{"compound": "C8H5ClN4", "space_group": "P-1", "system": "at a pressure of 1.5 GPa", "method": "HSE06+D3(BJ)", "volume [Å³ per atom]": 10.1, "measured": "C8H5ClN4 (P-1) at ambient pressure: volume 11.48 Å³/atom (187 K, diffraction)"}
{"compound": "La2GeI2", "space_group": "R-3m", "method": "r²SCAN+rVV10", "G-modulus [GPa]": 14.1, "Young's modulus [GPa]": 35.4, "Poisson's ratio": 0.26, "density ρ [g/cm³]": 5.35, "incompressibility K [GPa]": 22.9, "universal elastic anisotropy index": 1.4}
{"compound": "BaCaCoN2", "space_group": "C2/m", "method": "r²SCAN", "density of states effective mass for electrons [m₀]": 2.0, "effective density of states in the conduction band at room temperature [cm⁻³]": 7.3e+19, "separation between the lowest conduction band and the next one of the same spin [eV]": 0.45, "m_h [m₀]": 3.8, "DOS effective mass m*_DOS (holes) [m₀]": 3.7, "effective density of states in the valence band at room temperature [cm⁻³]": 1.8e+20}
{"compound": "ZrHg2Sb", "space_group": "I-4m2", "system": "-1.6% equibiaxial strain in (001)", "method": "r²SCAN+SOC", "calculated E_gap [eV]": 0.00}